Calculated properties

GGA-PBEsol run on L10 PdAu [P4/mmm] finished: mean linear thermal expansion coefficient at 300 K = 11.29 10⁻⁶/K, mean Grüneisen parameter at 300 K = 2.488, heat capacity at constant pressure at 300 K = 50.48 J/(mol K), entropy at 298.15 K = 80.20 J/(mol K)
GGA-PBEsol run on xenotime YPO4 [I41/amd] finished: lowest optical phonon at the zone centre (negative if imaginary) = 112.2 cm⁻¹, mean linear thermal expansion coefficient at 300 K = 4.638 10⁻⁶/K, thermal expansion coefficient across the c axis at 300 K = 4.356 10⁻⁶/K, thermal expansion coefficient along the c axis at 300 K = 5.204 10⁻⁶/K, mean Grüneisen parameter at 300 K = 0.848, heat capacity at constant pressure at 300 K = 100.62 J/(mol K); vs measured: linear thermal expansion coefficient = 5.7 10⁻⁶/K (zircon, 298 to 1273 K, dilatometer), linear thermal expansion coefficient = 5.4 10⁻⁶/K (xenotime, high-temperature XRD), linear thermal expansion coefficient = 5.9 10⁻⁶/K (zircon, along c, 293 to 793 K, high-temperature XRD), heat capacity = 99.24 J/(mol K) (298.15 K, experimental value quoted from Gavrichev et al. 2010)
GGA-PBEsol run on galena (PbS) [Fm-3m] finished: mean linear thermal expansion coefficient at 300 K = 18.52 10⁻⁶/K, mean Grüneisen parameter at 300 K = 2.143, heat capacity at constant pressure at 300 K = 50.02 J/(mol K), entropy at 298.15 K = 88.54 J/(mol K); vs measured: linear thermal expansion coefficient = 20.4 10⁻⁶/K (298 K), Grüneisen parameter = 2.5 (powder, 300 K, thermodynamic), heat capacity = 49.5 J/(mol K) (298 K), standard entropy = 91.3 J/(mol K) (cubic, 298 K)
PBEsol, harmonic, at constant volume run on BCoLiO₃ [P-1, #2] finished: harmonic heat capacity at 298 K by PBEsol = 99.0 J/(mol K)
PET-OMAD-S (machine-learned potential) run on NaSnP [P63mc] finished: entropy at 298.15 K = 111.30 J/(mol K)
a learned potential, harmonic, at constant volume, on a structure that the potential relaxed and DFT didn't run on Ba₂O₆PbZr [P4/mbm, #127] finished: harmonic heat capacity at 298 K by a learned potential = 209 J/(mol K)
PET-OMAD-S (machine-learned potential) run on LiS₂Y [R-3m, #166] finished: lowest optical phonon at the zone centre (negative if imaginary) = 160.9 cm⁻¹, mean linear thermal expansion coefficient at 300 K = 21.85 10⁻⁶/K, thermal expansion coefficient across the c axis at 300 K = 16.49 10⁻⁶/K, thermal expansion coefficient along the c axis at 300 K = 32.58 10⁻⁶/K, mean Grüneisen parameter at 300 K = 1.683, heat capacity at constant pressure at 300 K = 94.88 J/(mol K)
PET-OMAD-S (machine-learned potential) run on SrZn2As2 [P-3m1] finished: lowest optical phonon at the zone centre (negative if imaginary) = 69.08 cm⁻¹, mean linear thermal expansion coefficient at 300 K = 15.83 10⁻⁶/K, thermal expansion coefficient across the c axis at 300 K = 14.54 10⁻⁶/K, thermal expansion coefficient along the c axis at 300 K = 18.42 10⁻⁶/K, mean Grüneisen parameter at 300 K = 1.499, heat capacity at constant pressure at 300 K = 122.35 J/(mol K)
r²SCAN, harmonic run on Ge₂K₂O₉Pb₂ [Cmcm, #63] finished: ratio of the lowest phonon gap's upper edge to its lower (1 if there is no gap) by r2SCAN = 1.2, zero-point energy by r2SCAN = 60.1 meV per atom, vibrational entropy at 298 K by r2SCAN = 372 J/(mol K)
GGA-PBE run on cubic perovskite CsCaF3 [Pm-3m] finished: lowest optical phonon at the zone centre (negative if imaginary) = 84.18 cm⁻¹, mean linear thermal expansion coefficient at 300 K = 18.58 10⁻⁶/K, mean Grüneisen parameter at 300 K = 1.321, heat capacity at constant pressure at 300 K = 117.90 J/(mol K), entropy at 298.15 K = 171.50 J/(mol K)
GGA-PBEsol run on B2 IrAl [Pm-3m] finished: mean linear thermal expansion coefficient at 300 K = 7.706 10⁻⁶/K, mean Grüneisen parameter at 300 K = 2.061, heat capacity at constant pressure at 300 K = 45.48 J/(mol K), entropy at 298.15 K = 54.76 J/(mol K)
PBEsol, quasi-harmonic to first order, at constant pressure run on TaRe [Pm-3m] finished: heat capacity at constant pressure at 300 K by PBEsol = 48.2 J/(mol K)
PBEsol, harmonic run on BaS₄Sc₂ [Cmcm, #63] finished: ratio of the lowest phonon gap's upper edge to its lower (1 if there is no gap) by PBEsol = 1, zero-point energy by PBEsol = 36.8 meV per atom, vibrational entropy at 298 K by PBEsol = 208.6 J/(mol K), harmonic heat capacity at 298 K by PBEsol = 160.3 J/(mol K)
PET-OMAD-S (machine-learned potential) run on rock salt rubidium bromide (RbBr) [Fm-3m, #225] finished: mean linear thermal expansion coefficient at 300 K = 43.60 10⁻⁶/K, mean Grüneisen parameter at 300 K = 1.673, heat capacity at constant pressure at 300 K = 52.66 J/(mol K), entropy at 298.15 K = 108.84 J/(mol K); vs measured: linear thermal expansion coefficient = 38 10⁻⁶/K (NaCl type), Grüneisen parameter = 1.47 (300 K), heat capacity = 52.84 J/(mol K) (298 K), standard entropy = 25.88 cal/(mol K) (298 K)
GGA-PBEsol run on AlB2-type niobium diboride (NbB2) finished: mean linear thermal expansion coefficient at 300 K = 5.615 10⁻⁶/K, mean Grüneisen parameter at 300 K = 1.706, heat capacity at constant pressure at 300 K = 49.44 J/(mol K), entropy at 298.15 K = 39.15 J/(mol K); vs measured: linear thermal expansion coefficient = 8 10⁻⁶/K (300 to 1300 K), heat capacity = 48 J/(mol K) (hexagonal), standard entropy = 37.66 J/(mol K) (298 K)
GGA-PBEsol run on ordered AlSb₀.₅P₀.₅ [R-3m, #166] finished: lowest optical phonon at the zone centre (negative if imaginary) = 111.6 cm⁻¹, mean linear thermal expansion coefficient at 300 K = 14.03 10⁻⁶/K, thermal expansion coefficient across the c axis at 300 K = 11.93 10⁻⁶/K, thermal expansion coefficient along the c axis at 300 K = 18.22 10⁻⁶/K, mean Grüneisen parameter at 300 K = 1.743, heat capacity at constant pressure at 300 K = 47.88 J/(mol K)
PBEsol, harmonic, at constant volume run on AsCdHSr [P4/nmm, #129] finished: harmonic heat capacity at 298 K by PBEsol = 80.8 J/(mol K)
GGA-PBEsol run on wurtzite boron phosphide (BP) [P6₃mc, #186] finished: lowest optical phonon at the zone centre (negative if imaginary) = 209.6 cm⁻¹, mean linear thermal expansion coefficient at 300 K = 2.791 10⁻⁶/K, thermal expansion coefficient across the c axis at 300 K = 2.715 10⁻⁶/K, thermal expansion coefficient along the c axis at 300 K = 2.944 10⁻⁶/K, mean Grüneisen parameter at 300 K = 0.674, heat capacity at constant pressure at 300 K = 29.40 J/(mol K); vs measured: BP (F-43m): heat capacity = 29.6 J/(mol K) (300 K); BP (zincblende, F-43m): linear thermal expansion coefficient = 3.65 10⁻⁶/K
r²SCAN+rVV10, harmonic run on FFrI [I4/mmm, #139] finished: ratio of the lowest phonon gap's upper edge to its lower (1 if there is no gap) by r2SCAN = 1.31, zero-point energy by r2SCAN = 17.6 meV per atom, vibrational entropy at 298 K by r2SCAN = 151.5 J/(mol K)
r²SCAN+rVV10, harmonic, at constant volume run on rhenium ditelluride (ReTe₂) [P2₁/c, #14], element: Te finished: harmonic heat capacity at 298 K by r2SCAN = 71.1 J/(mol K)
PET-OMAD-S (machine-learned potential) run on tetragonal strontium molybdate (SrMoO4) finished: mean linear thermal expansion coefficient at 300 K = 12.60 10⁻⁶/K, mean Grüneisen parameter at 300 K = 1.165, heat capacity at constant pressure at 300 K = 117.24 J/(mol K), entropy at 298.15 K = 138.06 J/(mol K); vs measured: linear thermal expansion coefficient = 11.5 10⁻⁶/K (powder, 298 to 1273 K, high-temperature X-ray diffraction), Grüneisen parameter = 1.034 (Hill average from single-crystal elastic constants, ultrasonic pulse), heat capacity = 116.7 J/(mol K) (298.15 K, low-temperature calorimetry), standard entropy = 136.4 J/(mol K) (298.15 K, authors' earlier low-temperature heat capacity)
GGA-PBEsol run on cubic zirconium monocarbide (ZrC), external pressure of 3 GPa finished: mean linear thermal expansion coefficient at 300 K = 5.024 10⁻⁶/K, mean Grüneisen parameter at 300 K = 1.523, heat capacity at constant pressure at 300 K = 37.56 J/(mol K), entropy at 298.15 K = 32.34 J/(mol K); vs measured: ZrC (B1, Fm-3m) at ambient pressure: heat capacity = 37.8 J/(mol K); ZrC (Fm-3m) at ambient pressure: standard entropy = 7.9 cal/(mol K) (298.15 K); ZrC (face-centred cubic, Fm-3m) at ambient pressure: linear thermal expansion coefficient = 6.7 10⁻⁶/K (293 to 873 K)
a learned potential, harmonic, at constant volume, on a structure that the potential relaxed and DFT didn't run on Br₄PtTl₂ [P4/mmm, #123] finished: harmonic heat capacity at 298 K by a learned potential = 170.1 J/(mol K)
r²SCAN, quasi-harmonic to first order, at constant pressure, with the electrons' part, if any run on Sr-hardystonite (strontium zinc silicate) (Sr2ZnSi2O7) finished: heat capacity at constant pressure at 300 K by r2SCAN = 216 J/(mol K)